First-principles data

Task: estimate the r2SCAN with HSE06 band edges result for F_{O} in rutile O2Ti (space group P42/mnm, #136) (remark: further charges may be stable).
Answer: 0–0 transition energy for hole capture starting from charge state 0 3.20 eV, E_rel (h⁺ capture at q = 0) 0.71 eV, mean phonon energy Eph for capture of a hole by the 0 charge state 82 meV, lower bound on the Huang–Rhys factor S for hole capture in charge state 0 8.7, classical barrier ΔEb for non-radiative hole capture in the 0 charge state 2.17 eV and luminescence peak if a centre of charge 0 captures a hole radiatively 2.49 eV

Task: estimate the HSE06 + SOC result for HfN4Ti2 (space group Cmcm, #63).
Answer: equilibrium electron-hole pair density of the undoped crystal at 300 K 7e+19 per cm³, equilibrium electron-hole pair density of the undoped crystal at 600 K 9.7e+19 per cm³ and equilibrium electron-hole pair density of the undoped crystal at 900 K 1.3e+20 per cm³

Q: What does DFT (r2SCAN) give for scheelite-type CrO4Sr?
A: The K0 is 77 GPa.

Q: What does r2SCAN with HSE06 band edges give for V_{As} in β-AsLiSe2 (growth conditions most conducive to defect formation)?
A: The charge-state -3 formation energy (EF at the VB maximum) is 4.10 eV.

Measurements on Cu2S4SnZn (I-4) at ambient pressure find a volume of 20.02 Å³/atom (293 K, diffraction).
Q: What does DFT (PBEsol) give for wurtzstannite Cu2S4SnZn (under 4 GPa pressure)?
A: The atomic volume is 19 Å3/atom.

Q: What does r2SCAN+rVV10 give for HgRb2Se4Sn (space group I-42m, #121)?
A: The nearest-neighbour bond length d(Sn–Se) is 2.55 Å, the nearest-neighbour bond length d(Hg–Se) is 2.72 Å and the nearest-neighbour bond length d(Rb–Se) is 3.48 Å.

Task: estimate the DFT (r2SCAN) result for AgCaGeSr (space group F-43m, #216).
Answer: plasma frequency 3.89 eV, Fermi velocity vF (rms) 4.84 ×10⁵ m/s and ρ0λ product 19.6 ×10⁻¹⁶ Ω m²

Q: What does DFT (r2SCAN) give for LaY4Se5 (space group C2/m)?
A: The plasma frequency is 4.85 eV, the Fermi velocity vF (rms) is 6.59 ×10⁵ m/s, the ρ0λ product is 14.9 ×10⁻¹⁶ Ω m², the smallest intraband plasma frequency is 4.56 eV, the plasma frequency along the direction where it is highest is 5.11 eV and the ρ × λ (best axis) is 13.7 ×10⁻¹⁶ Ω m².

Task: estimate the r2SCAN+rVV10 with HSE06 band edges result for H_{i} in Mo2SSe3 (space group P3m1, #156) (growth conditions most conducive to defect formation) (remark: further charges may be stable).
Answer: formation energy with the Fermi level at midgap 1.80 eV

Q: What does an estimate of Ce³⁺'s light (PBEsol ΔSCF and a learned potential's force constants, scaled to measurement) give for GdPS4 (space group I41/acd, #142)?
A: The estimated Ce³⁺ 5d→4f emission energy is 2.58 eV.

Q: What does r2SCAN+rVV10 with HSE06 band edges give for Te_{Al} in chalcopyrite AgAlTe2?
A: The (2−/3−) defect level above the top of the valence band is 1.82 eV and the (2−/3−) defect level below the bottom of the conduction band is 0.29 eV.

Q: What does DFT (r2SCAN) give for Zr6InGa2N3 (space group C2/m)?
A: The ΔEf is -1.2 eV per atom.

Q: What does DFT (r2SCAN) give for CCa2Ga2Ru2 (space group C2/m, #12)?
A: The mean Bader effective charge QB of Ca is 1.42 e, the mean Bader effective charge QB of Ru is -0.53 e, the mean Bader effective charge QB of Ga is -0.37 e and the mean Bader effective charge QB of C is -1.04 e.

Task: estimate the r2SCAN+rVV10 result for BF4Hg (space group C2/m, #12).
Answer: energy above hull (E_hull) 0.0 meV/atom, cohesive energy per atom 4.32 eV per atom, density ρ 5.82 g cm⁻³ and ΔEf with SOC -2.545 eV per atom

Q: What does DFT (LDA) give for Ti3InN (space group Pm-3m) (-2% biaxial strain in the (001) plane)?
A: The computed band gap Eg is 0.0 eV.

Experiment gives undoped O4SnSr2 (Cmce) an optical gap of 4.6 eV (roughly, at an unstated temperature, by optical absorption).
Task: estimate the hybrid DFT (HSE06) result for P_{Sn} in O4SnSr2 (space group Cmce, #64) (1-in-4 replacement).
Answer: computed largest Eg near the Fermi energy 3.761 eV and computed HOMO-LUMO gap 0.000 eV

Task: estimate the hybrid DFT (HSE06) result for Li3FeV(PO4)2F2 (space group P-1).
Answer: maximum absolute site-projected moment within Fe spheres 3.48 μ_B and maximum absolute site-projected moment within V spheres 1.55 μ_B

Q: What does r2SCAN+rVV10 shifted to the HSE06 gap give for CdCl8In3Na3 (space group R-3m, #166)?
A: The zero-frequency electronic refractive index is 1.91, the clamped-ion dielectric permittivity ε(∞) is 3.67, the index of refraction n for 589 nm light is 1.99, the birefringence Δn at long wavelengths is 0.033, the birefringence at 589 nm is 0.015 and the V-number is 15.

Task: estimate the DFT (r2SCAN) result for CoGa2LaRu (space group I-4m2, #119).
Answer: absorptive part of the interband relative permittivity at 3 eV 11 and absorptive part of the interband relative permittivity at 5 eV 7.8

Q: What does r2SCAN + SOC give for O7Rh2Zr2 (space group Fd-3m, #227)?
A: The bandgap (r2SCAN, SOC included) is 1.37 eV.

Q: What does DFT (r2SCAN) give for AlNb2Pt (space group P4/mmm, #123)?
A: The Nb–Nb nearest-neighbor distance is 2.72 Å and the nearest-neighbour bond length d(Pt–Al) is 2.72 Å.

Q: What does DFT (r2SCAN) give for Ge3In5 (space group P-4m2, #115)?
A: The computed band gap Eg is 0.0 eV.

Task: estimate the DFT (r2SCAN) result for BaO6RhSr2 (space group P21/c, #14).
Answer: main component Vzz of the EFG tensor at Ba -13.7 ×10²¹ V/m², EFG asymmetry parameter η at the Ba site 0.27, absolute value of eQV_zz/h at the barium nucleus 78.4 MHz, Ba NQR frequency ν_NQR (highest line) 39.7 MHz, main component Vzz of the EFG tensor at Sr 6.15 ×10²¹ V/m² and EFG asymmetry parameter η at the Sr site 0.98

Task: estimate the DFT (r2SCAN) result for CoMn (space group Imma, #74).
Answer: K0 139 GPa

Task: estimate the r2SCAN+rVV10 result for LaNO4 (space group Pcca, #54).
Answer: energy above hull (E_hull) 0.0 meV/atom, cohesive energy per atom 5.30 eV per atom and density ρ 4.72 g cm⁻³

Q: What does r2SCAN+rVV10 give for Ba3OSn (space group Imma, #74)?
A: The C_abs/V of a small sphere in water (400–700 nm) is 18 μm²/μm³ and the C_abs/V of a small sphere in water (700–1350 nm) is 5.3 μm²/μm³.

Q: What does DFT (r2SCAN) give for F6RbTl3 (space group P21/c, #14)?
A: The main component Vzz of the EFG tensor at Rb is -5.63 ×10²¹ V/m², the EFG asymmetry parameter η at the Rb site is 0.24, the absolute value of eQV_zz/h at the rubidium nucleus is 18.2 MHz and the Rb NQR frequency ν_NQR (highest line) is 9.18 MHz.

Task: estimate the r2SCAN + SOC result for mobile holes (h⁺) in Bi2S5Te (space group Cmcm, #63) (remark: The undoped crystal's own electrons and holes change the coefficient by 10 μV/K or more up to 10¹⁹ per cm³ at 600 K and up to 10²⁰ at 900 K, and the second set's often at heavier doping and lower temperature too. Those values, of which some even have their sign reversed, hang on the gap, and on giving electrons and holes the same relaxation time. r2SCAN usually makes a gap too narrow. HSE06 gives these bands a gap of 0.59 eV).
Answer: (S²σ/τ)_max at T = 300 K 19 ×10¹⁰ W/(m K² s), (S²σ/τ)_max at T = 600 K 32 ×10¹⁰ W/(m K² s) and (S²σ/τ)_max at T = 900 K 42 ×10¹⁰ W/(m K² s)

When NbO2 (tetragonal, I41/a) is measured, the density is 5.9 g/cm³ (theoretical density).
Q: What does DFT (r2SCAN) give for NbO2 (space group P2/c, #13)?
A: The density ρ is 5.95 g cm⁻³.

Task: estimate the HSE06 + SOC result for n-type conduction in Cd4F6O (space group P42/nmc, #137).
Answer: (S²σ/τ)_max at T = 300 K 2.6 ×10¹⁰ W/(m K² s), (S²σ/τ)_max at T = 600 K 7.2 ×10¹⁰ W/(m K² s) and (S²σ/τ)_max at T = 900 K 13 ×10¹⁰ W/(m K² s)

Task: estimate the DFT (r2SCAN) result for BaPd4Sr (space group F-43m, #216).
Answer: free-carrier plasma energy without interband screening 2.38 eV, lowest plasmon excitation energy 7.92 eV, solar absorptance of an opaque sample 49 %, daylight transmittance of a 10 nm film 22 % and average interband ε₂ between 800 and 2500 nm 21

Task: estimate the r2SCAN+U result for SrCa7Mn5Ti3O23 (space group P1).
Answer: plasma frequency 1.48 eV, Fermi velocity vF (rms) 4.69 ×10⁵ m/s, ρ0λ product 109 ×10⁻¹⁶ Ω m², smallest intraband plasma frequency 1.24 eV, plasma frequency along the direction where it is highest 1.68 eV and ρ × λ (best axis) 89.9 ×10⁻¹⁶ Ω m²